Cs₂KLuI₆ in Fm3̄m, No. 225 by r²SCAN+rVV10 → cell volume per atom 47.8 A^3/atom
Mn₃O₂(BO₃) in Pbam, No. 55 by r²SCAN+U → elastic stiffness constant C11 292 GPa, elastic stiffness constant C12 139 GPa, elastic stiffness constant C13 100 GPa, elastic stiffness constant C22 252 GPa, elastic stiffness constant C23 110 GPa, elastic stiffness constant C33 232 GPa
Y₂SiTe in I4₁/amd, No. 141 by r²SCAN+rVV10 → shear elastic modulus 43 GPa, modulus of elasticity 106 GPa
Y₂ScInS₆ in R3, No. 146 by r2SCAN → ⟨ħω_LO⟩ 40 meV
Ca3MgCu2 in P4/mmm by r²SCAN+D3(BJ) → cell volume per atom 24.3 A^3/atom
KZnPdCl6 in C2 by r²SCAN+rVV10 → cell volume per atom 26.0 A^3/atom
LiSrBS₃ in Pnma, No. 62, holes by r²SCAN + SOC → Seebeck coefficient S at T = 600 K and doping concentration 1e+18 cm⁻³ 755 uV/K, Seebeck coefficient S at T = 600 K and doping concentration 1e+19 cm⁻³ 557 uV/K, Seebeck coefficient S at T = 600 K and doping concentration 1e+20 cm⁻³ 359 uV/K, Seebeck coefficient S at T = 600 K and doping concentration 1e+21 cm⁻³ 164 uV/K
La₂I₃Cl₃ in P6̄, No. 174 by r²SCAN+rVV10 → basal-plane hole effective mass 2.2 m₀, hole effective mass along the c axis 1.9 m₀
YCu₂As₂O₄Se₂ in C2/m, No. 12 by r2SCAN → cell volume per atom 16.5 A^3/atom
Rb₂CdZrO₄ in I4̄, No. 82 by LAK (remark: doubtful: it includes the strain energy of another functional's geometry) → E_form -2.36 eV/atom
Mn₅ZnGa₂ in I4/mmm, No. 139 by r2SCAN → Mn–Ga nearest-neighbor distance 2.66 Å, shortest Mn–Mn distance 2.67 Å, Mn–Zn nearest-neighbor distance 2.67 Å
Ca₂LaMgN in P4/mmm, No. 123 by r²SCAN+rVV10 → cell volume per atom 26.0 A^3/atom
PrLuSe₃ in Cmcm, No. 63, r2SCAN+rVV10 optimized structure by an optimally tuned hybrid (remark: 4f levels left out) → calculated smallest direct gap 1.94 eV
Fe3VO6 in Ibca by r²SCAN+U → cell volume per atom 10.4 A^3/atom
Sc₅In₂Ga₂ in Cmce, No. 64 by r2SCAN → magnetization 0.030 T, spin polarization at the Fermi level 22 %
Mg₂Co₅GaSi₂ in P4/mbm, No. 127 by r2SCAN → average QTAIM atomic volume of Mg 5.4 Å³, average QTAIM atomic volume of Co 15.4 Å³, average QTAIM atomic volume of Ga 13.6 Å³, average QTAIM atomic volume of Si 12.4 Å³
TiGeO₄ in I4̄m2, No. 119, (100) facet, 7.4-Å-thick slab by r2SCAN → surface energy per unit area 0.90 J m⁻²
Mg2Ga2S5 in P-3m1 by r²SCAN+rVV10 and r²SCAN → αe 0.775, electron-polaron binding energy Eb 34 meV, electron polaron effective mass 0.28 m₀, ⟨ħω_LO⟩ 43 meV
CaCuAl₂ in Cmcm, No. 63 by r2SCAN → elastic stiffness constant C44 43.5 GPa, elastic stiffness constant C55 77.7 GPa, elastic stiffness constant C66 43.0 GPa
CaAg₂In₅ in Immm, No. 71 by r2SCAN → E_form -0.21 eV/atom
Sr₄ZnCdAs₄ in Cm, No. 8 by PET-OMat-S (machine-learned potential) → minimum optical phonon frequency ω_min at the Γ point (imaginary modes negative) 64.02 cm⁻¹
(In₀.₆Al₀.₄)₂O₃ glass by r²SCAN+rVV10 (remark: a learned potential made the glass) → density (d) 5.531 g/cm3, modulus of elasticity 117.360 GPa, average cation coordination number 5.125, average nearest-neighbor bond length 2.031 Å, ΔEf -2.350 eV/atom
SrCaAg₂Br₆ in R3, No. 146 by r²SCAN+rVV10 → energy above the convex hull 37 meV per atom, cohesive energy Ec 3.49 eV/atom, theoretical density 4.51 g/cm3
PtPS in P2₁3, No. 198 by r2SCAN → real dielectric function ε1(633 nm) 2.9, imaginary part of the dielectric function at 633 nm 3.3
Ru2SbAs3 in Pm by HSE06 → calculated VBM–CBM gap 0.65 eV
CsNb4Cl11 in Pmma by r2SCAN → B/G 1.68, P-wave velocity VP 3.25 km s⁻¹, shear-wave speed cs 1.87 km s⁻¹, average elastic wave velocity vm 2.08 km s⁻¹, Debye temperature 213 K, minimum lattice contribution to the thermal conductivity 0.46 W/m·K
Mo6AlGe in Pm-3 by r2SCAN → cell volume per atom 15.1 A^3/atom
PtTe in R-3m by phonons alone in r²SCAN, at 300 K → electron λ_mfp (300 K, r2SCAN) 9.7 nm
Cu2Sn2AsBiSb2 in C2 by HSE06 (remark: doubtful: it includes the strain energy of another functional's geometry) → E_form 0.03 eV/atom
YbMg₂Bi₂ in P3̄m1, No. 164 by HSE06 → calculated smallest direct gap 0.83 eV [experiment: band gap = 0.3 eV (powder, thermal gap from Arrhenius fit of intrinsic resistivity)]
Fe5Ni2Ir in I4/mmm by r2SCAN → interband ε2 at 0.5 eV 64, interband ε2 at 0.75 eV 55, interband ε2 at 1 eV 40, interband ε2 at 1.25 eV 27, interband ε2 at 1.5 eV 22, interband ε2 at 2 eV 21
La₂CuAu₃Ga₄ in P4̄m2, No. 115 by r2SCAN → La 5d partial density of states at the Fermi level per eV per La atom 0.97, La 4f partial density of states at the Fermi level per eV per La atom 0.11, Cu 3d partial density of states at the Fermi level per eV per Cu atom 0.16, Au 5d partial density of states at the Fermi level per eV per Au atom 0.12, Ga 4s partial density of states at the Fermi level per eV per Ga atom 0.047, Ga 4p partial density of states at the Fermi level per eV per Ga atom 0.53